crystal, symmetry, case, method, remark, result, experimental value
Ca2AsN3, "Cmc21, #36", -, r²SCAN+rVV10, -, mass density 3.65 g/cm^3; E_compound − E_competing phases 37 meV/atom; cohesive energy 4.48 eV atom⁻¹, -
SrTl, Pm-3m, -, PBEsol, -, DOS within ~0.2 eV of E_F 0.567 states/eV per atom; ⟨v_F⟩ 7.774 10⁵ m/s; isotropic shear modulus μ (Hill approximation) 17.63 GPa; VRH Young's modulus 44.19 GPa; elastic tensor component C11 42.67 GPa; elastic tensor component C12 23.47 GPa, -
trigonal K2GeF6, -, -, r²SCAN+rVV10, without LO-TO splitting, ω_max(Γ) 617 1/cm, "highest zone-centre phonon = 630 cm⁻¹ (powder, Raman)"
Cs2MnFeCl6, "P-3m1, #164", -, r²SCAN+U+rVV10, -, max. atomic moment 4.46 μ_B; μ_0M_s 0.00 T; E(lowest non-FM order) − E(FM) -1 meV per magnetic atom, -
CeHfO4, "C2/c, #15", -, HSE03, -, calculated bandgap 3.4 eV, -
D022 TaGa3, -, ε_biax = +1.2% in the (001) plane, PBE, -, average volume per atom 17 A^3/atom, unstrained TaGa3 (I4/mmm): volume = 16.05 Å³/atom (diffraction)
HfSnSe4, "P4/mmm, #123", at 1 GPa, r²SCAN+rVV10, -, DOS within ~0.2 eV of E_F 0.545 states/eV per atom, -
La3ZnAg2, "P-3m1, #164", -, PET-OMAD-S (machine-learned potential), -, average volume per atom 26 A^3/atom, -